At the r²SCAN+rVV10 level, BaSr2SnS4 in Imma shows a mean atomic volume of 28 Å^3/atom.
According to r²SCAN, FeMnNiPt6 in Fmm2, no. 42 has a mean atomic volume of 14 Å^3/atom.
Experimentally, ScB2 (P6/mmm) has a volume of 10.08 Å³/atom (diffraction). According to r²SCAN+rVV10, AlB2-type scandium diboride in P6/mmm, no. 191 has a mean atomic volume of 10 Å^3/atom.
According to PBEsol, O8Ta2TiZr in P2/m, no. 10 (at 7.5 gigapascals) (remark: doubtful) has a mean atomic volume of 11 Å^3/atom.
At the PBEsol level, Co6SbSi in P4/mmm, no. 123 shows a mean atomic volume of 11 Å^3/atom.
According to WC, GaInS5Te in P1, no. 1 has a mean atomic volume of 26 Å^3/atom.
At the r²SCAN level, Mo3V in Immm, no. 71 shows a mean atomic volume of 15 Å^3/atom.
At the r²SCAN level, SrLaPd2As2 in P-3m1 shows a mean atomic volume of 23 Å^3/atom.
According to rev-vdW-DF2, Ge3Bi2Se6 in R3m (at 1 GPa) has a mean atomic volume of 25 Å^3/atom.
At the r²SCAN level, Ir3LaPt2 in P6/mmm, no. 191 shows a mean atomic volume of 18 Å^3/atom.
At the r²SCAN level, TiNbAlC in P-3m1 (P-3m1 order with 0% unlike pairs) shows a mean atomic volume of 14 Å^3/atom.
Experiment gives NiCO3 (R-3c) a volume of 9.05 Å³/atom (diffraction). At the HSE06 level, nickel(II) carbonate in P6322, no. 182 shows a mean atomic volume of 9 Å^3/atom.